First-principles data

[DFT-PBE] Ir₂Sb (space group #225): elastic stiffness coefficient c44 = 57.52 GPa, unscreened plasma energy averaged over polarisation directions = 6.601 eV, orientation-averaged ρλ product = 10.78 10⁻¹⁶ Ω m², νH = 0.357, isotropic aggregate VP = 4.330 km/s, polycrystalline transverse sound velocity = 2.042 km/s
[r2SCAN+U+rVV10] MnThI₆ (space group #146): net magnetic moment μ = 0.00 μ_B/atom
[PET-MAD-S 1.6 (machine-learned potential)] NbAl2Ir (space group P4/mmm): lowest optical-branch frequency at the BZ center (negative for an imaginary mode) = 84.53 1/cm
[r2SCAN+rVV10] Zr₂SnSb₃ (space group #26): calculated Eg = 0.00 eV
[MACE-MPA-0 (machine-learned potential)] B2 TiRu (space group #221), +0.5% biaxial strain in the (001) plane: atomic volume = 14.7 Å³/atom [measured: unstrained TiRu (Pm-3m): volume 14.47 Å³/atom (diffraction)]
[HSE06+D3] Lu₂ZnSe₄ (space group #227): net magnetic moment μ = 0.00 μ_B/atom
[PET-OMAD-S (machine-learned potential)] SrLiP (space group #194): B0 = 45 GPa
[DFT-r2SCAN] La₄NiBe (space group #38): maximum magnetic moment on an individual atom = 0.15 Bohr magnetons, magnetization = 0.05 T, unsigned degree of spin polarisation at EF = 13 %, E(lowest non-FM order) − E(FM) = 49.6 meV per magnetic atom
[DFT-r2SCAN] CaPd₅ (space group #191): net magnetic moment μ = 0.00 μ_B/atom
[DFT-r2SCAN] LiCu₂F₄ (space group #12) (remark: the magnetic order is undecided): net magnetic moment μ = 0.14 μ_B/atom
[DFT-r2SCAN] PdSn (space group Pnma): calculated Eg = 0.00 eV [measured: band gap 0 eV (B31, a metal, no gap)]
[PET-OMAD-S (machine-learned potential)] InB₃P₄ (space group #121): formation energy from the elements = -0.10 eV per atom